Calculated properties

r2SCAN run on Na2Ga2GeS6 (Fdd2) finished: quadrupole coupling size (Ga) = 14.1 MHz, highest NQR line (Ga) = 7.51 MHz, field gradient Vzz (Ge) = -1.40 ×10²¹ V/m², field gradient's asymmetry (Ge) = 0.22, quadrupole coupling size (Ge) = 6.63 MHz, highest NQR line (Ge) = 1.10 MHz
r2SCAN shifted to the HSE06 gap run on monoclinic KZrF5·H2O (P21/c) finished: refractive index at 589 nm (at 43° from a) = 1.48, refractive index at 589 nm (along b) = 1.49, refractive index at 589 nm (at 34° from c) = 1.51
r2SCAN+D3(BJ)-ATM+SOC run on rhombohedral HfNb3WC5 (R3m), Ti incorporated on the Hf sublattice, 1/4 substitution (remark: doubtful: it includes the strain energy of another functional's geometry) finished: substitution energy = 0.13 eV
r2SCAN run on M′-NdTaO4, evaluated at temperature T = 600 K finished: lattice thermal conductivity = 3.7 W/(m K), isotopically pure lattice thermal conductivity = 3.7 W/(m K), lattice thermal conductivity in 100 nm grains = 2.9 W/(m K), lattice thermal diffusivity = 1.3 mm²/s, isochoric heat capacity = 2.90 MJ/(m³ K), heat capacity weighted anharmonic linewidth percent of frequency = 4.0
r2SCAN shifted to the HSE06 gap run on tetragonal Sn3O4 (P42/mbc) finished: refractive index at 589 nm (across c) = 2.39, refractive index at 589 nm (along c) = 2.42
r2SCAN+rVV10 run on C24H19NO5S (P1) finished: bulk over shear modulus = 2.12, longitudinal sound speed = 3.75 km/s, transverse sound speed = 2.02 km/s, mean sound speed = 2.25 km/s, Debye temperature = 316 K, minimum lattice thermal conductivity = 0.96 W/(m K)
r2SCAN run on hexagonal V4AuCuC2 (P-6m2) finished: formation energy = -0.38 eV per atom
vdW-DF-cx run on tetragonal TiAu2 (I4/mmm) finished: density of states within about 0.4 eV of the Fermi level = 0.703 states/eV per atom, spin polarisation near the Fermi level = 20.96 %, largest spin moment on one atom = 0.294 μB
r2SCAN run on CaRu2GeN (Cmcm) finished: reflectance (450 nm) = 50 %, reflectance (550 nm) = 54 %, reflectance (633 nm) = 54 %, reflectance (650 nm) = 54 %
r2SCAN run on La6Th2O8Te5 (I4/mmm), face: (1 0 4) finished: share of the equilibrium shape on its main form of face = 85 %, flatness of the equilibrium shape = 10.56, elongation of the equilibrium shape = 1
PBEsol run on GdAu2Mg (Fm-3m), on the lattice of GdAu2Li finished: bulk modulus = 105 GPa
r2SCAN run on ZnGaAlSe4 (I-4) finished: electron Frohlich coupling = 0.469, electron polaron binding = 15 meV, electron polaron mass = 0.21 m_e, hole Frohlich coupling = 0.954, hole polaron binding = 31 meV
r2SCAN run on cubic FeRuPtGa (F-43m), 99Ru Mössbauer spectrum finished: isomer shift against Ru metal (Ru) = -0.56 mm/s, quadrupole coupling (Ru) = 0.00 mm/s
r2SCAN+U shifted to the HSE06 gap run on triclinic Rb6NiSi2O8 (P-1) finished: refractive index at long wavelengths = 1.61, electronic permittivity = 2.61, refractive index at 589 nm = 1.63, birefringence at long wavelengths = 0.056, birefringence at 589 nm = 0.064, Abbe number = 47
r2SCAN run on orthorhombic Sc6PtZn5 (Cmmm) finished: plasma frequency = 3.40 eV, rms Fermi velocity = 3.57 ×10⁵ m/s, resistivity times mean free path = 16.1 ×10⁻¹⁶ Ω m², lowest plasma frequency = 2.57 eV, highest plasma frequency = 4.05 eV, resistivity times mean free path along best axis = 11.6 ×10⁻¹⁶ Ω m²
r2SCAN run on NaIrGe (Pnma), (101) surface finished: work function = 2.69 eV
r2SCAN run on Sr3Zn2Ge4 (C2/m) finished: unscreened plasma energy of free electrons = 2.28 eV, least unscreened plasma energy over polarisations = 1.07 eV, lowest plasmon = 12.39 eV, sunlight absorbed by an opaque piece = 57 %, daylight through a 10 nm film = 26 %, width of hyperbolic range = 0.22 eV
r2SCAN+rVV10 run on amorphous Hf2Si2N2O5 (remark: a learned potential made the glass) finished: Cahill-Pohl minimum thermal conductivity at 300 K = 0.96 W/(m K), Cahill-Pohl minimum thermal conductivity at high temperature = 1.1 W/(m K), longitudinal speed of sound = 5.08 km/s, transverse speed of sound = 2.76 km/s
HSE06 run on monoclinic Fe2Co2Pd5Au3 (Cm) finished: magnetic moment = 1.07 μB per atom
r2SCAN run on orthorhombic LaPt (Cmcm) finished: phonon-limited resistivity at 300 K = 18.0 μΩ cm
r2SCAN+rVV10 run on monoclinic ordered Bi2Se2.5S0.5 (C2/m) finished: shear modulus = 20.4 GPa, Young's modulus = 51.2 GPa, Poisson ratio = 0.25, density = 7.06 g/cm³, hydrostatic bulk modulus = 31.0 GPa, universal anisotropy index = 1.5
r2SCAN run on monoclinic Li2Cu2PuS4 (C2/m) finished: site moments (Cu) = -0.08 μB, site moments (Pu) = 4.16 μB
r2SCAN+U run on triclinic Mg2MnTaO6 (P1) finished: quadrupole coupling size (Ta) = 1577 MHz, highest NQR line (Ta) = 337 MHz
r2SCAN run on tetragonal Y3IrAu2 (P4/mmm) finished: electrons per atom (filled shells, Y 4d) = 2.1, band centre from the Fermi level (filled shells, Y 4d) = -2.71 eV, electrons per atom (filled shells, Ir 5d) = 8.1, band centre from the Fermi level (filled shells, Ir 5d) = -2.47 eV, electrons per atom (filled shells, Au 5d) = 9.6, band centre from the Fermi level (filled shells, Au 5d) = -5.15 eV
a learned potential run on amorphous Al21.7Si9.9Y6.5O62 finished: density = 3.162 g/cm³, number density = 78.399 atoms/nm³, mean coordination of the cations = 4.628
r2SCAN run on ScAuGe (P63mc) finished: highest mode slope = 3.7 cm-1/GPa, highest mode Gruneisen parameter = 1.58, least Gruneisen parameter of modes from 50 cm-1 = 1.51, bulk modulus = 109 GPa
r2SCAN+U run on Sr3Fe2O4Cl2 (I4/mmm) finished: isochoric specific heat at 298 K = 0.476 J/(g K)
r2SCAN run on tetragonal Y2ScAgO (P4/mmm) finished: absorption of a small sphere in water (400 to 700 nm) = 24 μm²/μm³, absorption of a small sphere in water (700 to 1350 nm) = 6.5 μm²/μm³
r2SCAN run on triclinic Ti4Nb2Mo (P-1) finished: elastic constant (C45) = 2.5 GPa, elastic constant (C46) = -6.4 GPa, elastic constant (C56) = -9.9 GPa
r2SCAN run on hexagonal LiMn6P4 (P-6m2) finished: volume = 12.6 Å³ per atom
HSE06 run on SrGeOSe2 (P212121) finished: calculated band gap = 3.44 eV; vs measured: band gap 3.16 eV (UV-vis diffuse reflectance)
r2SCAN run on tetragonal MnPd4Ag3 (I4/mmm) finished: magnetisation = 0.44 T, spin polarisation at Fermi level = 10 %